DFT results

## Ti3Rh2In3 in P-62m, dilute Zn solute
r2SCAN meta-GGA results
remark: it replaces In
heat of solution at saturation: 0.28 eV
change of volume: -5.5 Å³ per solute atom

## FeNi in C2/m
r2SCAN meta-GGA results
remark: elastically unstable
density: 8.46 g/cm³
experiment: FeNi (tetrataenite, P4/mmm): density 8.275 g/cm³ (calculated from cell)

## Ag2Sn3Se4 in C2/m
HSE06 hybrid DFT results
theoretical band gap: 0.52 eV

## AlB6MgRu in Pbam, No. 55
r2SCAN meta-GGA results
density: 4.44 g/cm³
energy above competing phases: 40 meV/atom
cohesive energy: 5.67 eV/atom
states at Fermi level: 0.04 per eV per atom

## LaNiPtAl5 in Imm2
r2SCAN meta-GGA results
states at Fermi level with spin-orbit coupling: 0.29 per eV per atom
cohesive energy with spin-orbit coupling: 4.74 eV/atom

## orthorhombic dicalcium silicide (001) on cubic sodium chloride (100)
r2SCAN+rVV10 results
work of separation: 0.482 J/m²
shortest distance across: 2.84 Å
interface dipole: 0.607 eV

## chalcopyrite GaInP2 in I-42d, No. 122, temperature: 300, bands: hse06, carriers: holes, doping: 19
perturbation theory (r2SCAN) results
electronic permittivity, as AMSET was given it: 9.5

## Hg2P2Se6 in C2/c, No. 15
r2SCAN+rVV10 results
exfoliation energy: 17.1 meV/Å²
exfoliation energy: 64 meV/atom
layer ionisation energy: 5.95 eV

## AlBaGa3(100) slab in I4mm, No. 107, t_film = 13.6 Å
rev-vdW-DF2 results
remark: doubtful
density of states within about 0.2 eV of the Fermi level: 0.463 states/eV per atom

## Ca2Cl8PbSn in P2/m, No. 10
r2SCAN + spin-orbit coupling results
valence spin splitting: 0.00 meV
valence spin splitting coefficient α: 0.00 eV Å
conduction spin splitting: 0.00 meV
conduction spin splitting coefficient α: 0.00 eV Å

## MgMnMo2N4 in P2/c, No. 13
r2SCAN meta-GGA results
rms displacement at 298 K (Mg, a): 0.056 Å
rms displacement at 298 K (Mg, b): 0.065 Å
rms displacement at 298 K (Mg, c): 0.065 Å
rms displacement at 298 K (Mn, a): 0.062 Å
rms displacement at 298 K (Mn, b): 0.085 Å
rms displacement at 298 K (Mn, c): 0.080 Å

## Cu2S2Se2SiZn(100) slab in C2, No. 5
r2SCAN meta-GGA results
surface energy: 0.43 J/m2

## Fe0.5Ni0.5B in Cmcm, No. 63, random alloy
r2SCAN meta-GGA results
mean sizes of spin moments in atomic spheres (Fe): 1.73 μB

## AcCl2H in P21/m, No. 11
r2SCAN meta-GGA results
energy above hull: 21 meV/atom
cohesive energy: 4.25 eV/atom
density: 5.10 g/cm³
formation energy with spin-orbit coupling: -2.131 eV/atom

## Pt2NiGe3 in R3m
GGA-PBEsol results
volume: 16.8 Å³/atom

## AlCd2CuSe4 in I-42m, No. 121
MS0 results
theoretical band gap: 0.90 eV

## Mn3Pd in P63/mmc, No. 194
DFT-LDA results
magnetisation with spins free to turn: 0.00 T
lead of the lowest order, collinear or not, over parallel spins: 382 meV per magnetic atom

## Hf4CuAu in P4/mmm
r2SCAN meta-GGA results
electrons per atom (filled shells, Hf 5d): 3.1
band centre from the Fermi level (filled shells, Hf 5d): -1.85 eV
electrons per atom (filled shells, Cu 3d): 9.6
band centre from the Fermi level (filled shells, Cu 3d): -3.47 eV
electrons per atom (filled shells, Au 5d): 9.5
band centre from the Fermi level (filled shells, Au 5d): -5.41 eV

## NNaSn in P63mc, No. 186, 600 K
r2SCAN+rVV10 results
lattice thermal conductivity (a): 9.3 W/(m K)
lattice thermal conductivity (b): 9.3 W/(m K)
lattice thermal conductivity (c): 2.1 W/(m K)

## K3NO3(110) slab in I4cm, No. 108, outermost layer K, subsurface K2O2, from the bulk band edges
HSE06 hybrid DFT results
surface electron affinity: 1.72 eV

## Ag8SnSe6 in Pmn21
r2SCAN meta-GGA results
electron mass (along b): 0.085 m_e
electron mass (along c): 0.097 m_e
electron mass (along a): 0.11 m_e
experiment: electron mass 0.2 m_e (300 K, density-of-states mass from Seebeck and Hall data)

## Cu2ZnSiTe2Se2 in Fmm2, at 600 K
r2SCAN meta-GGA results
frequency below which heat is carried (50%): 33 cm-1
frequency below which heat is carried (90%): 73 cm-1

## Nb2TaTi6 in Ibam, No. 72
r2SCAN meta-GGA results
electrons per atom (filled shells, Ti 3d): 2.9
band centre from the Fermi level (filled shells, Ti 3d): -1.47 eV
electrons per atom (filled shells, Ta 5d): 4.1
band centre from the Fermi level (filled shells, Ta 5d): -1.84 eV
electrons per atom (filled shells, Nb 4d): 4.4
band centre from the Fermi level (filled shells, Nb 4d): -1.86 eV

## AlFeIrTa in F-43m, No. 216
r2SCAN meta-GGA results
theoretical band gap: 0.00 eV